Computed values

compound, symmetry, system, theory, result, observed
Ba2SeI2, "R-3m, No. 166", -, r2SCAN+rVV10, nearest-neighbour bond length d(Ba–Se) 3.35 Å; nearest-neighbour bond length d(Ba–I) 3.41 Å, -
MoRaN3, "C2/m, No. 12", -, r²SCAN, 4d orbital population per Mo atom (occupied states) 4.0; VBM-referenced center of mass of the occupied Mo 4d partial DOS -4.31 eV; 2p orbital population per N atom (occupied states) 4.0; VBM-referenced center of mass of the occupied N 2p partial DOS -3.62 eV, -
AgAuGa2Te4, I-4, electrons, HSE06 + SOC, maximum S²σ/τ at 300 K 0.91 ×10¹⁰ W/(m K² s); maximum S²σ/τ at 600 K 3.4 ×10¹⁰ W/(m K² s); maximum S²σ/τ at 900 K 10 ×10¹⁰ W/(m K² s), -
In4PtIrSr2, "Amm2, No. 38", -, r²SCAN, (ρλ)_max (worst transport axis) 30.9 ×10⁻¹⁶ Ω m², -
Rh2NiCaB, "P4/mmm, No. 123", -, r²SCAN, (ρλ)_max (worst transport axis) 18.5 ×10⁻¹⁶ Ω m²; degree of spin polarization of the current -17 %, -
C5H9CuNO5, "P-1, No. 2", -, r2SCAN+rVV10, net spin moment 0.00 Bohr magnetons per atom, -
ilmenite-type MgSnO3, R-3, -, r2SCAN shifted to the HSE06 gap, long-wavelength index of refraction 1.84; high-frequency dielectric constant 3.40; refractive index at 589 nm 1.87; birefringence in the long-wavelength limit 0.040; optical anisotropy Δn (589 nm) 0.042; Abbe number (νd) 41, -
Sn3GeSe8, "P-3m1, No. 164", -, G0W0 with spin-orbit coupling, computed E_gap 1.00 eV, -
K6SbO5Br, "F-43m, No. 216", -, r2SCAN+rVV10, ΔEf -1.65 eV per atom, -
CoNbTa, "Fmmm, No. 69", -, r²SCAN, ΔEf -0.14 eV per atom, -
PtSiS, "Pca2_1, No. 29", -, HSE06 + SOC, intrinsic electrical conductivity divided by the relaxation time at 900 K 0.00015 ×10¹⁸ per Ω m s, -
InHCl2, "P2_1/m, No. 11", -, BEEF-vdW, computed E_gap 2.96 eV, -
FeP4O11, "P2_1/c, No. 14", -, r2SCAN+U, electron eff. mass (7° off the (100) normal) 0.64 m_0; b-axis electron effective mass 0.69 m_0; electron mass 7° off the c-axis 0.76 m_0, -
Ba4SrAu2O8, I4/mmm, -, r2SCAN + SOC, intrinsic thermopower at 900 K with a scattering rate proportional to the density of states -876 μV/K, -
α-quartz SiO2, "P3_221, No. 154", Cr-for-Si substitution, r2SCAN with HSE06 band edges, "zero-phonon transition energy for hole capture by the q = -1 defect 5.07 eV; E_rel (h⁺ capture at q = -1) 1.44 eV; ⟨ħω⟩ (h⁺ capture, initial q = -1) 95 meV; crossing-point barrier for nonradiative multiphonon hole capture by the center in charge state -1 2.29 eV; Eem (radiative h⁺ capture, initial charge -1) 3.63 eV; full width at half maximum of the emission band at 300 K for hole capture at charge -1 0.89 eV", -
ReSc3O, "Cmcm, No. 63", -, r²SCAN, shear modulus of elasticity 58 GPa; E 152 GPa, -
RhMgLiF6, "P4_2nm, No. 102", -, r²SCAN, energy above the ground-state hull 0.0 meV atom⁻¹; cohesive energy 4.37 eV per atom; D_calc 4.19 g/cc, -
SrSi, "Pnma, No. 62", -, r²SCAN, ε2^inter(3 eV) 15; ε2^inter(5 eV) 6.6, -
AlCu2Te2I, "I-4m2, No. 119", -, "r2SCAN with the gap of HSE06, with independent particles", imaginary part of the film's refractive index at 248 nm 1.77; index of refraction of the film at 248 nm 2.96, -
Ba3NiC4, C2/m, -, r²SCAN, "abs. cross section per particle volume (small sphere in water, 400–700 nm) 25 μm²/μm³; abs. cross section per particle volume (small sphere in water, 700–1350 nm) 13 μm²/μm³", -
Fe3Si, "Fm-3m, No. 225", spins ferromagnetic, MS1, volume per atom 10.6 Å³ per atom, Fe3Si (Fm-3m): volume = 11.34 Å³/atom (diffraction)
Rh6MgSb4, "P-6m2, No. 187", -, r²SCAN, ε2^inter(0.5 eV) 44; ε2^inter(0.75 eV) 29; ε2^inter(1 eV) 27; ε2^inter(1.25 eV) 24; ε2^inter(1.5 eV) 22; ε2^inter(2 eV) 17, -
Al4B3As7, R3m, -, GGA-PBEsol, reciprocal of the direction-averaged inverse hole effective mass 0.204 m_0, -
Ho(CH3ON)2(HCO2)3, C2, -, r²SCAN, ratio of bulk to shear moduli (K/G) 2.46; P-wave velocity VP 4.81 km/s; speed of sound (transverse waves) 2.47 km/s; Debye-averaged speed of sound 2.77 km/s; Debye temperature 386 K; minimum phonon thermal conductivity 1.2 W/m-K, -